Compound & Symmetry & Method & Isotropically averaged linear thermal expansion coefficient (TEC) at 300 K [ppm/K] & Grüneisen γ(300 K) & Isobaric heat capacity at 300 K [J/(mol K)] & Third-law entropy at 298.15 K [J/(mol K)] & measured \\
\hline
LaP$_{2}$Sc & P4/mmm, No. 123 & DFT-PBEsol & 13.09 & 1.907 & 95.24 & 123.84 & - \\
rock-salt CsCl & Fm-3m & PET-OMAD-S (machine-learned potential) & 44.44 & 1.903 & 52.98 & 105.62 & CsCl (CsCl structure, Pm-3m): Grüneisen parameter = 2.06 (high-temperature limit); CsCl (Pm-3m): heat capacity = 12.6 cal/(mol K) (298 K), standard entropy = 101.17 J/(mol K) (298 K); CsCl (cubic, Pm-3m): linear thermal expansion coefficient = 45 10⁻⁶/K \\
TaTi2B6 & R-3m & PET-OMAD-S (machine-learned potential) & 6.118 & 1.487 & 139.05 & 100.17 & - \\
ordered SrSe$_{0.5}$S$_{0.5}$ & P4/mmm, No. 123 & DFT-PBEsol & 14.27 & 1.489 & 48.90 & 74.92 & - \\
Ni3OsAl4 & Im-3m & DFT-PBEsol & 9.986 & 1.903 & 182.56 & 206.08 & - \\
cubic lithium iodide (LiI) & - & PET-OMAD-S (machine-learned potential) & 36.95 & 1.563 & 50.28 & 83.60 & linear thermal expansion coefficient = 59 10⁻⁶/K, Grüneisen parameter = 2.19 (NaCl structure, from thermal data), heat capacity = 51 J/(mol K) (298.15 K, evaluated compilation), standard entropy = 86.78 J/(mol K) (298.15 K) \\
AlN (aluminum nitride) & - & DFT-PBEsol & 2.931 & 0.732 & 30.60 & 20.82 & linear thermal expansion coefficient = 4 10⁻⁶/K (298 to 473 K), heat capacity = 30.2 J/(mol K) (300 K, tabulated as constant-volume specific heat), standard entropy = 4.816 cal/(mol K) (298 K) \\
SrTl & Pm-3m, No. 221 & DFT-PBEsol & 20.93 & 1.467 & 51.56 & 109.78 & - \\
ordered AlSb$_{0.5}$As$_{0.5}$ & P-4m2, No. 115 & PET-OMAD-S (machine-learned potential) & 3.494 & 0.418 & 45.06 & 61.16 & - \\
OS$_{3}$Zn$_{4}$ & P-43m, No. 215 & DFT-PBEsol & 6.562 & 0.833 & 177.60 & 224.24 & - \\
rock-salt potassium bromide (KBr) & - & PET-OMAD-S (machine-learned potential) & 42.36 & 1.635 & 52.16 & 97.66 & linear thermal expansion coefficient = 43 10⁻⁶/K (293 to 333 K), Grüneisen parameter = 1.43 (adiabatic decompression), heat capacity = 52.4 J/(mol K) (300 K), standard entropy = 22.93 cal/(mol K) (NaCl type, 298 K) \\
B1 strontium sulfide (SrS) & - & DFT-PBEsol & 13.33 & 1.449 & 48.10 & 67.94 & linear thermal expansion coefficient = 14 10⁻⁶/K (rock salt, 298 K), heat capacity = 48.7 J/(mol K) (298 K), standard entropy = 16.3 cal/(mol K) (298.15 K, low-temperature calorimetry) \\